First-principles data

| crystal | symmetry | system | method | remark | volume [Å³/atom] | experimental value |
|---|---|---|---|---|---|---|
| Na2Pt3Se4 | Fmmm | - | GGA-PBEsol | - | 23 | - |
| AgNbSe3 | Cmcm | - | r²SCAN | - | 21 | - |
| Na4PbSe6Si2 | C2 | - | r²SCAN+rVV10 | - | 25 | - |
| CdTa2O6 | C2/m | - | GGA-PBEsol | - | 13 | - |
| InNi6Sn | P-6m2 | - | r²SCAN | - | 13 | - |
| AlB4Dy | Pbam | - | r²SCAN | - | 10 | - |
| Fe3Mn2Ni3Pt2 | P4mm | - | GGA-PBEsol | not the ground state | 12 | - |
| Ni2Sn5 | I4/mmm | - | LDA | - | 20 | - |
| Al8Cu3Ir | Pm-3m | - | r²SCAN+SOC | - | 16 | - |
| ordered K0.5Na1.5AuSb | Pm | - | r²SCAN+rVV10 | - | 27 | - |
| Br6HgNpTl2 | R3 | - | r²SCAN+rVV10 | - | 40 | - |
| Rh4ScY3 | P4/mmm | - | r²SCAN | - | 19 | - |
| ordered Hf0.5Zr4.5In | P4/mmm | - | r²SCAN | - | 23 | - |
| Co3IrRu3 | R3m | - | GGA-PBEsol | - | 12 | - |
| C16H15BrN2O2 | P21 | - | r²SCAN+rVV10 | - | 9 | - |
| Ni4RhTa | F-43m | (001) in-plane biaxial strain of -0.75% | BLYP | - | 13 | - |
| La3TaO7 | Pnma | - | r²SCAN | - | 15 | - |
| COs2Si2Th2 | C2/m | - | r²SCAN | - | 18 | - |
| ordered Cs0.25K0.25Rb0.5LiTe | I4mm | (001) in-plane biaxial strain of +0.75% | GGA-PBEsol | - | 32 | - |
| O9Sc2Ti4 | Cc | - | r²SCAN+U | - | 11 | - |
| MnRh2Zr | P4/mmm | - | PET-OMat-S (machine-learned potential) | - | 16 | - |
| FePt | I41/amd | - | r²SCAN | - | 14 | FePt (P4/mmm): volume 13.70 Å³/atom (diffraction) |
| BeI4Li2 | I-42m | - | r²SCAN+rVV10 | - | 33 | - |
| BaP2Zr | R-3m | - | r²SCAN | - | 25 | - |